Simulation summary

Q: What does r²SCAN+U give for orthorhombic MnNdO₃?
A: The atomic volume is 12 Å³ per atom.
Experimentally, it has a volume of 11.95 Å³/atom (diffraction).

Q: What does HSE06 give for a N vacancy (V_N) in BaN₁₀Si₇ in Pc, no. 7 (2a position with (x, y, z) = (0.22, 0.16, 0.34)) (remark: further charges may be stable)?
A: The (-/3-) transition level above the valence band is 4.85 eV and the (-/3-) transition level below the conduction band is 0.42 eV.

Task: estimate the r2SCAN result for Si₃Ti₁₃ in Pmm2, no. 25.
Answer: relative change in magnetic moment per unit volumetric strain, (dM/M)/(dV/V) 5.29

Task: estimate the HSE06+SOC result for Au₃RbSe₂ in P3̄m1, no. 164.
Answer: Seebeck coefficient S_a of the undoped material at 900 K -66 μV K⁻¹ and Seebeck tensor component S_cc at 900 K without doping -202 μV K⁻¹

Task: estimate the r2SCAN result for GeMg₂O₈Sn₂ in C2, no. 5.
Answer: static dielectric constant 9

Task: estimate the r²SCAN+rVV10 result for C10H10K2O8S2 in P21/c.
Answer: hydrostatic pressure coefficient of the energy gap -87.7 meV/GPa, calculated hydrostatic deformation potential of the gap (dE_g/dlnV) 1.56 eV, calculated change in the smallest direct energy gap per unit volumetric strain 1.56 eV and modulus of hydrostatic compression 17.8 GPa

Task: estimate the r2SCAN result for As₂Ba₂O₇ in P1̄, no. 2 (remark: without LO-TO splitting).
Answer: highest phonon wavenumber at q = 0 (without LO–TO splitting) 902 cm^-1

Q: What does r2SCAN give for Y2Rh2Cu in Immm?
A: The position of the reflectivity dip is 570 nm and the reflectance at the dip minimum is 47 %.

Task: estimate the r2SCAN result for the (001) surface of NbO₆Sr₂Y in P2₁/c, no. 14 (top layer 2 O, then YNb, from the bulk band edges).
Answer: surface ionisation energy 5.9 eV

Q: What does r²SCAN+rVV10 give for Ba₂GeNSn in P2₁/m, no. 11?
A: The electronic DOS at the Fermi energy is 0.30 per eV per atom.

Q: What does r²SCAN+rVV10 give for CeSbSc in I4/mmm, no. 139?
A: The frequency-pressure slope of the highest phonon mode is 6.2 cm-1/GPa, the mode Grüneisen parameter of the highest-frequency phonon is 1.69, the γ_min for phonon modes with ω ≥ 50 cm-1 is 1.0 and the B is 64 GPa.

Task: estimate the r²SCAN+rVV10 result for the (131) surface of PbS in Cmcm (ending in Pb over S).
Answer: γ_surf 0.4 J m⁻²

Task: estimate the r2SCAN result for K₃VMo₃O₁₃·2H₂O in C2/m, no. 12.
Answer: K_0 31 GPa

Q: What does HSE06 give for a Zn vacancy in a-InGaZnO4 (remark: this method missed its lab check; a learned potential made the glass; often inside a band)?
A: The spread (1σ) across sites of the vertical defect level above E_v for charge -1 to -2 is 0.24 eV.

Q: What does r²SCAN+rVV10 give for Ba₂CaLaSe₄ in P2/m, no. 10?
A: The C11 is 85.6 GPa, the C12 is 26.9 GPa, the C13 is 38.6 GPa, the C22 is 87.5 GPa, the C23 is 39.3 GPa and the C33 is 82.0 GPa.

Task: estimate the vdW-DF3-opt1 result for CoGaScZn in F4̄3m, no. 216.
Answer: density of electronic states g(E) within roughly 0.2 eV on either side of the Fermi level 0.705 states/eV per atom and average Fermi velocity 3.537 10⁵ m/s